First-principles data

Within r2SCAN, La3Ta2N6 (space group I4/mmm) is found to have a density ρ of 8.57 g/cm^3, a formation energy with respect to competing phases of -154 meV per atom, a cohesive energy Ec of 6.77 eV per atom and a density of states at the Fermi energy of 0.16 per eV per atom.
LuHfO3F (space group P2_1) was studied in r2SCAN (remark: without LO-TO splitting), where its highest Γ-point phonon frequency equals 712 cm^-1.
Within PBEsol, defect chalcopyrite ZnGa2S4 (space group I-4) is found to have a θD from the mean sound velocity of 339.3 K.
half-Heusler LuNiBi was studied in PET-OMat-S (machine-learned potential), where its average volume per atom equals 21.8 Å³ per atom.
Within HSE06, RbAlO2 (space group Fd-3m) is found to have an average volume per atom of 16.2 Å³ per atom. Experimentally, it has a volume of 15.47 Å³/atom (diffraction).
SrSnSe2 (space group Pm) was studied in r2SCAN+rVV10, where its magnetization M equals 0.00 Bohr magnetons per atom.
2H-carborundum (-0.75% (10-10) biaxial strain) was studied in PET-OMat-S+D3(BJ) (machine-learned potential), where its lowest ω_opt(Γ) (< 0 if imaginary) equals 255.6 cm^-1, its directionally averaged lattice thermal conductivity κL at 300 K equals 569.7 W/m·K, its κph(300 K) perpendicular to the c axis equals 600.3 W/m·K, its lattice thermal conductivity κL along c at 300 K equals 508.4 W/m·K and its Tr(κL)/3 at 300 K with zero isotopic mass variance equals 647.9 W/m·K. When unstrained SiC (6H, P63mc) is measured, the thermal conductivity is 273 W/(m K) (single crystal, along c, 300 K, semi-insulating). When unstrained SiC (phase not stated) is measured, the thermal conductivity is 4.9 W/(cm K) (substrate) and the thermal conductivity is 4.8 W/(cm K) (in the basal plane, 298 K, pure material, highest achieved).
tetragonal barium tungsten oxide was studied in PET-OMAD-S (machine-learned potential), where its modulus of rigidity (Hill average) equals 24.50 GPa, its Young's modulus (Voigt–Reuss–Hill average) equals 64.72 GPa, its elastic tensor component C11 equals 93.77 GPa, its elastic tensor component C12 equals 56.45 GPa, its elastic tensor component C13 equals 41.57 GPa and its elastic tensor component C33 equals 81.01 GPa.
Within r2SCAN, TaMn2 (space group P63/mmc) (no spin) is found to have a B0 of 280 GPa.
Within r2SCAN+rVV10, CuBS2 (space group P-4m2) is found to have a density ρ of 4.11 g/cm^3, a formation energy with respect to competing phases of 95 meV per atom and a cohesive energy Ec of 4.50 eV per atom.
Mn(HF2)2 (space group Fddd) was studied in r2SCAN+U+rVV10, where its density ρ equals 3.45 g/cm^3 and its formation energy with respect to competing phases equals -13 meV per atom.
Within PBEsol, Hf2Pd3 (space group P4/mmm) (compare: mixture) is found to have a PBEsol equilibrium volume of 17.67 Å³ per atom and a formation energy calculated with the PBEsol functional of -0.665 eV per atom.
tin(II) oxide (SnO) (space group P2_1/c) was studied in optB86b-vdW, where its average volume per atom equals 19.6 Å³ per atom. When SnO (P4/nmm) is measured, the volume is 17.46 Å³/atom (diffraction).
Within our DFT code and PySCF (cRPA), Cs2LiScBr6:Cr³⁺ under a pressure of 2.5 GPa is found to have a ²E energy of 1.155 eV, a Stokes shift energy of the ⁴T_2 level of 0.142 eV and an Eem of 0.8703 eV.
KNaBe2F6 (space group C2/c) was studied in r2SCAN, where its density ρ equals 2.64 g/cm^3, its formation energy with respect to competing phases equals -2 meV per atom and its cohesive energy Ec equals 4.84 eV per atom.
Ta2NiB2 (space group Immm) was studied in r2SCAN, where its density ρ equals 13.36 g/cm^3, its cohesive energy Ec equals 7.32 eV per atom and its density of states at the Fermi energy equals 0.42 per eV per atom.
Bi7Sb (space group R3m) was studied in r2SCAN+D4, where its layer exfoliation energy equals 22.4 meV Å⁻².
Within PBEsol, Zn2SSe (space group P-4m2) ((001) biaxial strain, ε∥ = -3%, ε⊥ = 0) is found to have an E_strain of 21.91 meV per atom and a ⟨σ∥⟩ (tension positive) of -5.512 GPa.
NH4CuCl2 (space group I-4) was studied in r2SCAN+D4, where its density ρ equals 2.72 g/cm^3 and its formation energy with respect to competing phases equals 16 meV per atom.
Within PBE, rock-salt PbSe (space group Fm-3m) (at 2 GPa) is found to have a B0 of 56 GPa. As measured, PbSe (rock salt, Fm-3m) has a bulk modulus of 47.9 GPa (298 K, high-pressure neutron powder diffraction).
Ag2PdBr6 (space group R-3) was studied in r2SCAN+rVV10, where its average volume per atom equals 25.6 Å³ per atom.
HfPSe (space group Pnma) was studied in r2SCAN, where its density ρ equals 6.34 g/cm^3, its cohesive energy Ec equals 4.99 eV per atom and its density of states at the Fermi energy equals 0.333 per eV per atom.
Within SevenNet-0 (machine-learned potential), VTaC2 (space group P4/mmm) (remark: without LO-TO splitting) is found to have a highest Γ-point phonon frequency of 576 cm^-1.
Within r2SCAN+rVV10, Pb2GeSiO6 (space group R-3) is found to have an elastic shear modulus of 35 GPa and a Young's modulus E of 85 GPa.
Within r2SCAN, a sheet of As (space group Cmce) (3 layers) is found to have a calculated E_gap of 0.00 eV. In the lab, bulk As (black arsenic, Cmce) shows a band gap of 0.3 eV (direct, bulk).
cubic barium difluoride (uniaxial strain ∥ [110]: +3%) was studied in PBE, where its E_strain equals 4.189 meV per atom and its longitudinal stress in uniaxial tension (+) or compression (−) equals 2.242 GPa.
Within r2SCAN with the coupling to phonons, Li7Tl (space group Fm-3m) is found to have an electronic heat capacity coefficient γel (r2SCAN functional) of 11.16 mJ/(mol K²).
Within rSCAN, ZnGe2SnTe5 (space group P3m1) is found to have an average DOS within approximately ±0.2 eV of the Fermi level of 0.470 states/eV per atom.
Within PET-OMAD-S+D3(BJ) (machine-learned potential), InGaAlP3 (space group P3m1) (remark: doubtful) is found to have a directionally averaged lattice thermal conductivity κL at 300 K of 29.97 W/m·K, a κph(300 K) perpendicular to the c axis of 34.20 W/m·K, a lattice thermal conductivity κL along c at 300 K of 21.51 W/m·K and a Tr(κL)/3 at 300 K with zero isotopic mass variance of 30.45 W/m·K.
Within r2SCAN, Ti2H5 (space group R-3m) is found to have a density ρ of 3.84 g/cm^3, a cohesive energy Ec of 3.37 eV per atom and a density of states at the Fermi energy of 0.376 per eV per atom.
Within PET-OMAD-S (machine-learned potential), wurtzite BP (space group P63mc) (at 4 GPa) is found to have an average volume per atom of 11.3 Å³ per atom. Experiment gives BP (F-43m) at ambient pressure a volume of 11.77 Å³/atom (diffraction).
Within r2SCAN, KGaF4 (space group Cmcm) is found to have a density ρ of 3.48 g/cm^3, a formation energy with respect to competing phases of -30 meV per atom and a cohesive energy Ec of 4.23 eV per atom.